RbO3Br (R3m): theory against experiment

### Lattice constant c
| source | value | notes |
|---|---|---|
| experiment | 8.099 Å | - |
| experiment | 8.12 Å | G0_7 type |
| r²SCAN | 8.062 Å | calculated |
| PBEsol | 8.096 Å | calculated |

### Lattice constant a
| source | value | notes |
|---|---|---|
| experiment | 6.218 Å | 298 K, X-ray powder diffraction |
| experiment | 6.2 Å | G0_7 type |
| r²SCAN | 6.198 Å | calculated |
| PBE | 6.291 Å | calculated |
| PBEsol | 6.143 Å | calculated |

### Entropy at 300 K
| source | value | notes |
|---|---|---|
| experiment | 159 J/(mol K) | standard entropy, hexagonal, 298 K |
| PBEsol | 156.4 J/(K mol RbO3Br) | calculated |

### Formation energy
| source | value | notes |
|---|---|---|
| experiment | -367.3 kJ/mol, or -0.7613 eV/atom | formation enthalpy, 298.15 K, National Bureau of Standards evaluation of thermochemical measurements |
| PBEsol | -0.772 eV/atom | calculated |
| LDA | -0.813 eV/atom | calculated |
| r2SCAN+rVV10 | -0.735 eV/atom | calculated |
| r2SCAN+D3(BJ)-ATM | -0.768 eV/atom | calculated |
| LAK | -0.821 eV/atom | calculated |
| r²SCAN | -0.679 eV/atom | calculated |